First-principles data

formula, symmetry, system, measured, theory, result
cubic Ru₇Sc₄Ge₆, No. 229, -, -, "PET-OMAD, quasi-harmonic to first order, at constant pressure, on a structure that the potential relaxed and DFT didn't", MLIP-predicted specific heat at constant pressure at 300 K 403 J/(mol K)
orthorhombic TcYB₂, No. 62, -, -, "PBEsol, quasi-harmonic to first order, at constant pressure, with the electrons' part, if any", C_p at 300 K (PBEsol) 77.6 J/(mol K)
RhBe3, P63/mmc, temperature: 300, -, "self-consistent phonons (a learned potential corrected by PBEsol, on DFT's structure as the potential relaxed it when warm)", "phonon entropy S_ph (300 K, SCPH, PBEsol-corrected machine-learning force field) 68.0 J/(mol K)"
cubic AuAg₃Mg₄, No. 229, -, -, DFT-PBEsol, direction-averaged CLTE at 300 K 20.20 10⁻⁶/K; Grüneisen coefficient at a temperature of 300 K 2.105; isobaric heat capacity at 300 K 197.76 J/(mol K); entropy at 298.15 K 304.08 J/(mol K)
orthorhombic LuLiO₂, No. 62, -, -, "PBEsol, quasi-harmonic to first order, at constant pressure, with the electrons' part, if any", C_p at 300 K (PBEsol) 79.6 J/(mol K)
LuIr4B4, P42/n, -, -, "a learned potential, quasi-harmonic to first order, at constant pressure, on a structure that the potential relaxed and DFT didn't", MLIP-predicted specific heat at constant pressure at 300 K 190.8 J/(mol K)
ZnCd3Te4, P-43m, -, -, PET-OMAD-S (machine-learned potential), direction-averaged CLTE at 300 K 9.078 10⁻⁶/K; Grüneisen coefficient at a temperature of 300 K 0.930; isobaric heat capacity at 300 K 195.60 J/(mol K); entropy at 298.15 K 364.24 J/(mol K)
rock-salt potassium chloride (KCl), -, -, "linear thermal expansion coefficient = 35.97 10⁻⁶/K (sylvite, 273 K), Grüneisen parameter = 1.45 (high-temperature limit, thermal expansion data), heat capacity = 51.72 J/(mol K) (cubic), standard entropy = 82.6 J/(mol K) (298.15 K, evaluated compilation)", DFT-PBEsol, direction-averaged CLTE at 300 K 37.51 10⁻⁶/K; Grüneisen coefficient at a temperature of 300 K 1.589; isobaric heat capacity at 300 K 51.16 J/(mol K); entropy at 298.15 K 82.84 J/(mol K)
CaMg4Ge3, P4/mmm, element: Ca, -, "a learned potential, harmonic, at constant volume, on a structure that the potential relaxed and DFT didn't", harmonic phonon heat capacity at 298 K calculated with a machine-learned potential 185.6 J/(mol K)
rhombohedral NbLuC₂, No. 166, -, -, "PBEsol, harmonic", "PBEsol first phonon gap edge ratio (upper/lower, 1 if gapless) 1.48; PBEsol zero-point energy 67.2 meV atom⁻¹; S_vib (298 K, PBEsol) 75.6 J/(mol K)"
trigonal AgLi₂Cl₃, No. 164, -, -, "r²SCAN, quasi-harmonic to first order, at constant pressure, with the electrons' part, if any", "C_P (r²SCAN, T = 300 K) 153.6 J/(mol K)"
cubic SnPd₆MgB, No. 216, -, -, "PBEsol, quasi-harmonic to first order, at constant pressure, with the electrons' part, if any", C_p at 300 K (PBEsol) 212.4 J/(mol K)